Calculated properties

compound; space group; system; method; remark; result; experiment
Nb1 Ta3; Cmcm, no. 63; -; r2SCAN; -; "elastic constant C11 271 GPa; elastic constant C12 157 GPa; elastic constant C13 158 GPa; elastic constant C22 276 GPa; elastic constant C23 155 GPa; elastic constant C33 273 GPa"; -
Ni1 Ti2 Zn1; P4mm, no. 99; -; r2SCAN; -; density of states at the Fermi level 0.65 per eV per atom; -
GaSb(110) grown on cubic ZnS(110); -; -; r2SCAN+rVV10; -; "interface separation energy 0.38 J/m2; minimum atom–atom distance between film and substrate 2.40 Å; interface dipole (ID) -0.36 eV"; -
Bi1 In2 Te4; P4/nnc, no. 126; -; r2SCAN+rVV10 shifted to the HSE06 gap; -; "real part of the refractive index at 589 nm with the electric field perpendicular to c 4.29; refractive index at 589 nm for light polarized along c 3.88"; -
Cu1 In5 Te8; C2, no. 5; -; r2SCAN+rVV10 shifted to the HSE06 gap; -; "theoretical absorption onset relative to the band gap 0.56 eV; direct absorption edge (α = 10 μm⁻¹) 1.99 eV; α_dir(589 nm) 15 per μm; photovoltaic efficiency limit of a 0.5 μm film from direct optical transitions 23.4 %"; -
InTi5S8; C2/m; -; r2SCAN; -; "elastic constant C11 119 GPa; elastic constant C12 25.7 GPa; elastic constant C13 45.9 GPa; elastic constant C22 138 GPa; elastic constant C23 36.5 GPa; elastic constant C33 103 GPa"; -
Ba2Pd4Sb3P; P-4m2; -; r2SCAN; -; density of states at the Fermi level 0.54 per eV per atom; -
β-Cr2N; P-31m, no. 162; ε_[0001] = -0.8%, uniaxial; rMS-RPBEl; -; volume 9.6 Å³/atom; unstrained Cr2N (P-31m): volume 9.97 Å³/atom (diffraction)
As1 Ni1 Se1; P213, no. 198; -; r2SCAN; -; "resistivity temperature coefficient α at 300 K 0.37 % per K; volume resistivity at 77 K 3.1 μΩ-cm; 8 nm wire resistivity at 300 K along the best of three axes 49 μΩ-cm; electronic mean free path λ at T = 300 K weighted by contribution to the current 8.1 nm; Drude relaxation time at 300 K 17 fs; κel at 300 K from the Wiedemann–Franz relation 32 W m⁻¹ K⁻¹"; -
Co2 Sc1 Ta1; P4/mmm, no. 123; -; r2SCAN; -; "shortest Ta–Co distance 2.62 Å; shortest Sc–Co distance 2.78 Å"; -
As1 B5 P2 Sb2; R3m, no. 160; -; PBEsol; doubtful; ε(0) 10.8; -
C12H16N2O6S2; P21/c; -; r2SCAN+rVV10; -; "electron mass parallel to the c-axis 1.3 mₑ; effective mass of electrons along the crystallographic b axis 2.8 mₑ"; -